What is the electron affinity of boron (B)? It is 0.28 eV. The electron affinity of the carbon (C) atom is 1.26 eV. Nitrogen (N) has no positive electron affinity: its atomic anion is unbound. Oxygen (O) has an electron affinity of 1.46 eV.